Within HSE06 hybrid DFT, the (101) facet of U(P₂S₆)₂ in I4₁/a (top layer 2 S, then S and P, from the bulk band edges) is found to have a surface ionization energy of 7.33 eV. Within r2SCAN meta-GGA, the (111) facet of Mn₂Fe₅Al in P4/mmm is found to have a surface energy of 2.33 J/m2. Within r2SCAN+U, Na₂Ba₆Mn₂Ru₂O₁₇ in P6₃/mmc is found to have an energy above hull of 0.0 meV/atom and a density of 5.54 g/cm³. Within r2SCAN meta-GGA, Y₄Ir₃Ag in R3̄m is found to have an absorption of a small sphere in water (400 to 700 nm) of 23 μm²/μm³ and an absorption of a small sphere in water (700 to 1350 nm) of 5.2 μm²/μm³. Within r2SCAN shifted to the HSE06 gap, NaPtAlO₄ in Imma is found to have a refractive index at 589 nm (along a) of 1.99, a refractive index at 589 nm (along b) of 2.30 and a refractive index at 589 nm (along c) of 2.15. Within r2SCAN meta-GGA, BaAg2Al in P63/mmc is found to have a states at the Fermi level of 0.53 per eV per atom. KAgPuBr₆ in P3̄1c was studied in HSE06 hybrid DFT, where its calculated least direct gap equals 1.48 eV. Within HSE06 + spin-orbit coupling, holes in BiTaO₄ in P1̄ is found to have a highest power factor over relaxation time (300 K) of 7.4 ×10¹⁰ W/(m K² s), a highest power factor over relaxation time (600 K) of 12 ×10¹⁰ W/(m K² s) and a highest power factor over relaxation time (900 K) of 15 ×10¹⁰ W/(m K² s). Within HSE06 hybrid DFT, WMo2Te2Se4 in P3m1 is found to have a calculated band gap of 0.78 eV. Within r2SCAN meta-GGA, the (0001) facet of PdAs₂O₆ in P3̄1m is found to have a surface energy of 0.93 J/m2. PbGeTeO₆ in P6̄c2 (in the BaGeTeO₆ lattice) was studied in HSE06 hybrid DFT, where its calculated band gap equals 3.88 eV. Nb₃VMo₈ in Immm was studied in r2SCAN meta-GGA, where its states at the Fermi level equals 0.47 per eV per atom. CoPt₃ in Pm3̄m was studied in HSE06+D3, where its elastic constant C33 equals 357 GPa, its elastic constant C44 equals 141 GPa and its elastic constant C66 equals 141 GPa. When it is measured, the C44 is 102 GPa (L12 ordered (Cu3Au type), single crystal, 300 K, inelastic neutron scattering). Within r2SCAN meta-GGA, EuSeO₄ in Cmcm is found to have a net magnetic moment of 1.16 μB/atom. Within r2SCAN+rVV10 with HSE06 band edges, a S-on-Cd antisite defect (SCd) in HgCd₂S₃ in Cc (4a site at (0.0, 0.25, 0.5)) (remark: further charges may be stable) is found to have a transition level above valence band (+2/+1) of 0.23 eV, a transition level below conduction band (+2/+1) of 1.29 eV, a transition level above valence band (+1/0) of 0.78 eV and a transition level below conduction band (+1/0) of 0.74 eV. The (001) surface of Fe4Ir in I4/m was studied in r2SCAN meta-GGA, where its work function equals 4.00 eV. C10H10F2O4S2 in P-1 was studied in HSE06 hybrid DFT, where its calculated least direct gap equals 4.98 eV and its calculated band gap with spin-orbit coupling equals 4.98 eV. Within DFT (PBEsol), La2LuSn2 in Immm (on the lattice of La2ScSn2) is found to have a bulk modulus of 67 GPa. K₂Ag₂TiS₄ in C222 was studied in PBEsol+DMFT, where its largest lasting moment of a d shell in the paramagnet equals 0.000 μB and its largest instantaneous moment of a d shell equals 1.513 μB. largely disordered BaPt deposited on a-ZrO₂, with 7 O/nm² at the interface was studied in r2SCAN with HSE06 band edges (remark: a learned potential made the glass; doubtful), where its hole barrier equals 3.914 eV. Within PET-OMat-S (machine-learned potential), Fe₅Pt₂PdNi₂ in Pmmm is found to have a volume of 12.5 Å³/atom. Within HSE06 hybrid DFT, Li4NiHgSn2 in P-4m2 is found to have a calculated band gap of 0.00 eV. LiAlC in P6₃/mmc was studied in r2SCAN meta-GGA, where its volume equals 12.0 Å³/atom. Within HSE06 hybrid DFT, TiCu2Al3 in Pm is found to have a density of states within about 0.2 eV of the Fermi level of 0.292 states/eV per atom.